Computed values

PBE+D3(BJ) predicts that a 2D sheet of 4H-tin(IV) sulfide (N = 2 layers) has an energy of cleavage of 0.33 J m-2. hybrid DFT (HSE06) gives RbVMoO6 (P1) (remark: without LO-TO splitting) an ω_max(Γ) of 1018 cm⁻¹. DFT (r2SCAN) predicts that orthorhombic Na₄Cr₂O₈·3H₂O (Fdd2) has a ρ_calc of 2.49 g/cc, an E_compound − E_competing phases of -2 meV atom⁻¹ and a cohesion energy of 4.13 eV per atom. HSE06@PBE predicts that orthorhombic HfWO₅ (Pmn2₁) (-2.4% axial strain in the [100] direction) has a computed direct gap E_g,dir of 2.645 eV. vdW-DF3-opt2 predicts that orthorhombic Ga₉As₇S₂Cl₂ (Imm2) has an average volume per atom of 23.9 A^3/atom. DFT (r2SCAN) predicts that orthorhombic Ga₂SiO₅ (Pnma) has an electron effective mass m* of 0.37 m0. DFT (PBEsol) gives fluorite CdF2 (Fm-3m) (at 12 GPa) a softest optical mode frequency at q = 0 (negative if unstable) of 283.1 cm⁻¹, an average κ_L at 300 K of 11.36 W/mK and a mean phonon thermal conductivity κ_ph at 300 K, excluding phonon-isotope scattering of 11.47 W/mK. In experiments on CdF2 (Fm-3m) at ambient pressure, the thermal conductivity is 4.3 W/(m K) (300 K). r²SCAN+U predicts that post-perovskite NaCoF₃ has a net magnetization of 0.00 μB per atom.